First-principles data

InSnF5 in Immm, -0.75% biaxial strain in the (001) plane
functional: BEEF-vdW
volume: 21.8 Å³/atom

YPtSbO₆ in P312
functional: DFT (PBEsol)
volume: 12.7 Å³/atom

α-Ti in P63/mmc
functional: hybrid DFT (HSE06)
volume: 17.2 Å³/atom
measured: volume = 17.66 Å³/atom (diffraction)

RuCo₂GeSi₂ in Amm2, +1% strain applied along the [001] axis
functional: DFT (PBEsol)
volume: 11.7 Å³/atom

Ba₃GeO in Pm3̄m
functional: MACE-MPA-0 (machine-learned potential)
volume: 31.4 Å³/atom

NiAs-type MgS
functional: r2SCAN-L
volume: 17.3 Å³/atom
measured: MgS (Fm-3m): volume = 17.61 Å³/atom (diffraction)

MgSc₆S₈ in Fm3̄m
functional: DFT (r2SCAN)
volume: 18.7 Å³/atom

LiHgBr₃ in C2/m, (001) plane strained biaxially by -1%
functional: CHGNet 0.3.0+D3(BJ) (machine-learned potential)
volume: 28.2 Å³/atom

Ti₂Ni₃Ir₃ in P4mm
functional: r2SCAN+rVV10
volume: 12.9 Å³/atom

ZnFe3S4 in P-43m
functional: OFR2
remark: not the ground state; doubtful
volume: 15.1 Å³/atom

Ca₃RhGa₃ in C2/m
functional: DFT (r2SCAN)
volume: 23.4 Å³/atom

Zr₆RuZn₅ in Cmmm
functional: DFT (r2SCAN)
volume: 18.2 Å³/atom